Ba2Ca2Sb2O (space group I4/mmm) / r2SCAN+rVV10 / average frequency weighted by the Ba partial VDOS 85 cm⁻¹ / average frequency weighted by the Ca partial VDOS 179 cm⁻¹ / average frequency weighted by the Sb partial VDOS 99 cm⁻¹ / average frequency weighted by the O partial VDOS 265 cm⁻¹
amorphous Sb36Ge24Te26S14 / r2SCAN+rVV10 (remark: a learned potential made the glass) / electronic contribution to the dielectric constant 19.3 / static dielectric constant κ 32.6
SrZrTe4 (space group Cmcm, orthorhombic) / r2SCAN+rVV10 / mean atomic volume 33 A^3/atom
Co3Pd2Ga8 (space group Cmmm, orthorhombic) / r2SCAN / main component V_zz of the EFG tensor at Pd -2.83 ×10²¹ V/m² / quadrupole asymmetry parameter for palladium 0.09 / abs(C_Q) for Pd 45.1 MHz / highest pure quadrupole resonance frequency of palladium 13.5 MHz
Rb8Bi2Se (space group Immm, orthorhombic) / r2SCAN+rVV10 / ΔE(VB1–VB2) 0.00 eV
CdAg2I4 (space group I-42m, tetragonal) / GFN1-xTB (tight binding) / calculated lowest direct band-gap energy E_dir 2.742 eV
HgCdS2 (space group R3m, rhombohedral) / r2SCAN+rVV10 / constant-volume specific heat capacity at 298 K 0.247 kJ/(kg K)
Hf2Ru12P7 (space group P-6, hexagonal) / r2SCAN / minimum Ru–P interatomic distance 2.22 Å / minimum Hf–P interatomic distance 2.89 Å
ZrPdAg2 (space group I4/mmm, tetragonal) / HSE06 (remark: without LO-TO splitting) / highest-frequency Γ mode without LO–TO splitting 191 cm⁻¹
amorphous In94Zn6 oxide / r2SCAN+rVV10 (remark: a learned potential made the glass) / Cahill-Watson-Pohl minimum thermal conductivity at room temperature 0.87 W m⁻¹ K⁻¹ / Cahill-Pohl minimum thermal conductivity at high temperature 0.97 W m⁻¹ K⁻¹ / compressional wave velocity 4.92 km s⁻¹ / shear-wave velocity V_S 2.45 km s⁻¹
Sr2Ru3O10 (space group P-1, triclinic) / GW (G0W0@r2SCAN) / quasiparticle weight at the valence band maximum 0.67 / Z_CBM 0.65
β-Ba3Y(BO3)3 / r2SCAN / electron density-of-states effective mass 2.7 m_e / conduction-band effective DOS at room temperature 1.1e+20 cm^-3 / spacing of the two lowest CBs 0.00 eV / hole effective mass 6.5 m_e / DOS effective mass m*_DOS (holes) 14 m_e / effective valence band density of states (300 K) 1.4e+21 cm^-3
ZnGa4As4S (space group R3m) / PBEsol / average electron effective mass 0.04 m_e
Ba3Sn2O7 (space group I4/mmm, tetragonal), Al_Sn defect / HSE06 / ε(0/1-) − E_v 0.97 eV / E_c − ε(0/1-) 2.57 eV
Ca4Ni4Ga (space group C2/m, monoclinic) / r2SCAN / stiffness matrix element C44 30.9 GPa / stiffness matrix element C55 29.8 GPa / stiffness matrix element C66 31.8 GPa / stiffness matrix element C15 0.3 GPa / stiffness matrix element C25 -4.3 GPa / stiffness matrix element C35 -5.0 GPa
Ba2Sn (space group Pnma, orthorhombic), Sn_i defect, in the growth limit that most favours this defect / r2SCAN with HSE06 band edges (remark: further charges may be stable) / formation energy at the VBM for charge state +1 1.52 eV
Zn3Se2S (space group Cc, monoclinic), Cr_Zn defect, 4a position with (x, y, z) = (0.02, 0.42, 0.01) / r2SCAN with HSE06 band edges / zero-phonon line for electron capture in charge state +1 1.76 eV / reorganisation energy λ for electron capture by a centre of charge +1 0.31 eV / average phonon energy for electron capture in charge state +1 28 meV / lower bound on the Huang–Rhys factor S for electron capture in charge state +1 11.3 / classical electron capture barrier ΔE_b (initial charge +1) 1.68 eV / luminescence band maximum for radiative capture of an electron by the defect with charge +1 1.45 eV
BaScF5 (space group C2/c) / r2SCAN shifted to the HSE06 gap / refractive index n (λ → ∞) 1.57 / electronic dielectric constant 2.48 / refractive index at a wavelength of 589 nm 1.58 / Δn (long-wavelength limit) 0.023 / birefringence value (Δn) at λ = 589 nm 0.024 / ν_d 84
Na2Ge2Se5 (space group Pna21, orthorhombic) / r2SCAN + SOC / magnitude of the valence-band spin splitting 0.00 meV / conduction-band spin splitting 0.00 meV / SOC-induced spin-splitting parameter α (conduction band) 0.08 eV Å
Sn3GeSi (space group R3m), +5.4% shear strain between [1-100] and [0001] / MACE-MPA-0 (machine-learned potential) / lowest Γ-point phonon frequency excluding acoustic modes (imaginary reported as negative) 21.65 cm⁻¹
Y2Pt2Ga (space group C2/c, monoclinic) / r2SCAN / reflectance at 450 nm 43 % / reflectance at 550 nm 52 % / reflectance at 633 nm 59 % / reflectance at 650 nm 59 %
Pb2GeSn (space group Pmm2, orthorhombic) / SOGGA11 / density of states within about 0.2 eV of the Fermi energy 0.286 states/eV per atom
TaNi2 (space group I4/mmm, tetragonal) / PBEsol + SOC / unscreened plasma frequency 4.2 eV / square root of the mean-square Fermi velocity 0.44 ×10⁶ m/s / electron–phonon coupling-weighted log-average phonon energy ħω_log 15 meV / λ-weighted rms phonon frequency √⟨ω²⟩ 18 meV / EPC constant λ × second moment of the phonon energy ⟨ω²⟩ 100 meV² / median phonon energy weighted by α²F(ω)/ω 18 meV
beta-dicalcium silicate / r2SCAN / rigidity modulus 56 GPa / elastic modulus 145 GPa [observed: Ca2SiO4 (phase not stated): Young's modulus = 140 GPa]
C40 chromium disilicide (space group P6222, hexagonal), under biaxial strain of -1.5% in the (0001) plane / WC / mean atomic volume 11 A^3/atom [observed: unstrained CrSi2 (P6422): volume = 12.02 Å³/atom (diffraction)]
NaLi(NO3)2 (space group C2/c) / r2SCAN / hole effective mass along [010] 4.6 m_e / hole effective mass m_h* at 4° to the [101] axis 12 m_e
wurtzite ZnS (space group P63mc), +6.75% shear strain between [1-100] and [0001] / HISS / lowest Γ-point phonon frequency excluding acoustic modes (imaginary reported as negative) 75.79 cm⁻¹
CsCrTe2 (space group R3m, rhombohedral), under biaxial strain of +0.5% in the (0001) plane / MACE-MPA-0 (machine-learned potential) / mean atomic volume 34 A^3/atom
Y2ZrP3 (space group I4/mmm, tetragonal) / r2SCAN / rigidity modulus 73.5 GPa / elastic modulus 179 GPa / Poisson's ratio 0.22 / density 4.72 g cm⁻³ / bulk modulus −V(∂P/∂V) 105 GPa / universal anisotropy index A^U 0.54
Sc2MoAg (space group P4/mmm, tetragonal) / r2SCAN / optical dielectric constant (real part, 633 nm) -3.1 / imaginary part of the dielectric function at 633 nm 18
RaSrMnAmO6 (space group F-43m, cubic) / r2SCAN+U / electron density-of-states effective mass 7.4 m_e / conduction-band effective DOS at room temperature 5.1e+20 cm^-3 / energy separation to the next conduction band of the same spin 0.07 eV / hole effective mass 0.44 m_e / DOS effective mass m*_DOS (holes) 2.2 m_e / effective valence band density of states (300 K) 7.9e+19 cm^-3
CaYCuTeSe2 (space group Cmcm), Te vacancy / r2SCAN+rVV10 with HSE06 band edges (remark: further charges may be stable) / spectral width of the emission at room temperature (e⁻ capture, initial q = +2) 0.36 eV